1. Al6Ga3ZrHf2 (#69), at 6 GPa: HSE06 cell volume per atom 16.5 Å³/atom
2. BaAl2Ge2 (I4/mmm): PBEsol cell volume per atom 22.5 Å³/atom; vs measured: volume 23.56 Å³/atom (diffraction)
3. rutile VO2 (P42/mnm), -1.5% uniaxial strain along [110]: r²SCAN cell volume per atom 9.6 Å³/atom; vs measured: unstrained VO2 (P42/mnm): volume 9.77 Å³/atom (diffraction)
4. BaSm2CuO5 (Pnma): r²SCAN0 cell volume per atom 14.2 Å³/atom; vs measured: volume 14.42 Å³/atom (diffraction)
5. InBa3 (#176): r²SCAN cell volume per atom 48.5 Å³/atom
6. TlLiF4 (#88): r²SCAN cell volume per atom 11.8 Å³/atom
7. Zr3Y4O12 (#1): r²SCAN cell volume per atom 13.1 Å³/atom
8. C14H10ClN3O4 (P-1): r²SCAN+rVV10 cell volume per atom 9.8 Å³/atom
9. NbRu2Cu (P4/mmm): PET-OMat-S (machine-learned potential) cell volume per atom 14.3 Å³/atom
10. SnLaN (#129): HSE06 cell volume per atom 25.9 Å³/atom
11. Hf6CoBi2 (P-62m): r²SCAN cell volume per atom 21.2 Å³/atom
12. CaWO4 (I41/amd): r²SCAN cell volume per atom 15.2 Å³/atom; vs measured: CaWO4 (I41/a): volume 13.02 Å³/atom (298 K, diffraction)
13. Tl2HfBr4F2 (C2/m): r²SCAN+rVV10 cell volume per atom 26.5 Å³/atom
14. NiPt6W (#123): MACE-MPA-0 (machine-learned potential) cell volume per atom 15.1 Å³/atom
15. NpMgBr6 (#12): r²SCAN+rVV10 cell volume per atom 31.2 Å³/atom
16. GaCu3Ca4 (#25): r²SCAN+rVV10 cell volume per atom 24.0 Å³/atom